## CrTeSe₄ (C2/m)
r2SCAN+rVV10 results
shear modulus μ: 21.9 GPa
modulus of elasticity: 54.1 GPa
Poisson's ratio (μ): 0.24
ρ: 5.67 g/cc
B: 24.9 GPa
universal anisotropy index A^U: 4.4

## MoCuAsS (R3m)
r2SCAN+rVV10 results
shear modulus μ: 56 GPa
modulus of elasticity: 147 GPa

## UBN (Cmcm)
DFT-r2SCAN results
shear modulus μ: 145 GPa
modulus of elasticity: 348 GPa
Poisson's ratio (μ): 0.20
ρ: 12.2 g/cc
B: 190 GPa
universal anisotropy index A^U: 0.20
measured: density = 12.39 g/cm³ (orthorhombic, X-ray density from lattice parameters, X-ray diffraction)

## AlBeKAsP (Imm2)
r2SCAN+rVV10 results
shear modulus μ: 26 GPa
modulus of elasticity: 66 GPa

## NbS2 (Cmcm)
r2SCAN+rVV10 results
shear modulus μ: 32.2 GPa
modulus of elasticity: 79.9 GPa
Poisson's ratio (μ): 0.24
ρ: 4.44 g/cc
B: 36.7 GPa
universal anisotropy index A^U: 4.9
measured: NbS2 (3-layer polytype, R3m): bulk modulus = 57 GPa (powder X-ray diffraction in a diamond anvil cell to 14 GPa); NbS2 (phase not stated): density = 4.4 g/cm³

## Al₅Mo (R3̄c)
DFT-r2SCAN results
shear modulus μ: 98.7 GPa
modulus of elasticity: 237 GPa
Poisson's ratio (μ): 0.20
ρ: 4.22 g/cc
B: 131 GPa
universal anisotropy index A^U: 0.09
measured: Al5Mo (phase not stated): density = 3.981 g/cm³ (X-ray)

## CoRh6Pt (C2/m)
DFT-r2SCAN results
shear modulus μ: 131 GPa
modulus of elasticity: 336 GPa
Poisson's ratio (μ): 0.29
ρ: 13.2 g/cc
B: 261 GPa
universal anisotropy index A^U: 0.50

## In₅Th₃ (Cmcm)
DFT-r2SCAN results
shear modulus μ: 33.6 GPa
modulus of elasticity: 88.2 GPa
Poisson's ratio (μ): 0.31
ρ: 9.49 g/cc
B: 78.0 GPa
universal anisotropy index A^U: 0.08